First-principles data

GW (G0W0@HSE06) predicts that the silver gold cadmium oxide Ag3AuCd2O8 (No. 2) has a theoretical smallest direct gap of 2.634 eV.
HSE03+SOC predicts that a two-dimensional crystal of HfTeSe4 (No. 12) (1L) has a theoretical smallest direct gap of 1.243 eV and a hole mass (harmonic mean over directions) of 0.264 m_e.
HSE06 hybrid DFT predicts that the cadmium lead zinc oxide CdPb3Zn2O6 (No. 35) has a theoretical smallest direct gap of 1.982 eV.
Experimentally, unstrained SiO2 (P42/mnm) has an optical gap of 8.75 eV (single crystal, 290 K, optical absorption threshold). r2SCAN meta-GGA gives SiO2 (No. 182) (uniaxial [0001] strain of +1.6%) a theoretical smallest direct gap of 6.221 eV.
DFT-LDA predicts that N3Cl (No. 36) (at 4 GPa) has a theoretical smallest direct gap of 1.332 eV.
PBEsol+D3(BJ) predicts that the (0 1 0) face of magnesium bismuth oxide MgBi2O4 (No. 12) (d_slab = 6.7 Å) has a theoretical smallest direct gap of 2.318 eV.
SCAN predicts that Cs2PbF2I4 (No. 139) has a theoretical smallest direct gap of 0.714 eV.
HSE06 hybrid DFT gives Ba2Ga2O5 (Imma) a theoretical smallest direct gap of 2.756 eV and a median energy of the optical transitions of 10.35 eV.